Computed values

TaO₂ (tantalum(IV) oxide) [#88] was studied in r2SCAN+D3(BJ), where its mean atomic volume equals 12 Å^3/atom. Measurements on it find a volume of 11.31 Å³/atom (diffraction). Within r2SCAN+U, FeScRuO₅ [#14] is found to have a mean atomic volume of 10 Å^3/atom. SrPd₄GaSn₂ [#166] was studied in DFT (r2SCAN), where its mean atomic volume equals 20 Å^3/atom. Within DFT-PBEsol, Ce₂TeH₄ [#166] is found to have a mean atomic volume of 15 Å^3/atom. C12H12CoN10O10S2 [P-1] was studied in r2SCAN+rVV10, where its mean atomic volume equals 11 Å^3/atom. In experiments on C12H12CoN10O10S2 (P-1), the volume is 11.17 Å³/atom (293 K, diffraction). Within r2SCAN+rVV10, TiSn₃SSe₇ [#6] (-0.8% biaxial strain in the (001) plane) is found to have a mean atomic volume of 25 Å^3/atom. Within DFT (r2SCAN), YZn₃As₃ [#62] is found to have a mean atomic volume of 20 Å^3/atom. TiTaCr₄ [#216] (-1% biaxial strain in the (110) plane) was studied in hybrid DFT (HSE06), where its mean atomic volume equals 13 Å^3/atom. Within r2SCANh, BeCN₂ [#119] is found to have a mean atomic volume of 9 Å^3/atom. cotunnite-type SnCl2 [Pnma] was studied in BLYP (remark: it relaxed far from the starting structure), where its mean atomic volume equals 53 Å^3/atom. Experimentally, it has a volume of 26.49 Å³/atom (diffraction). Rh7Ge [Fm-3m] was studied in DFT (r2SCAN), where its mean atomic volume equals 14 Å^3/atom. Within DFT (r2SCAN), Ba₂TiSiP₄ [#122] is found to have a mean atomic volume of 37 Å^3/atom. Within DFT-PBEsol, TaNb₃PN₃ [#8] is found to have a mean atomic volume of 12 Å^3/atom. AlIrI₂Br₄ [#15] was studied in r2SCAN+rVV10, where its mean atomic volume equals 29 Å^3/atom. Within DFT (r2SCAN), Ti₁₀GeBi₆ [#162] is found to have a mean atomic volume of 20 Å^3/atom. Within DFT (r2SCAN), LuSnSbO₆ [#149] is found to have a mean atomic volume of 13 Å^3/atom.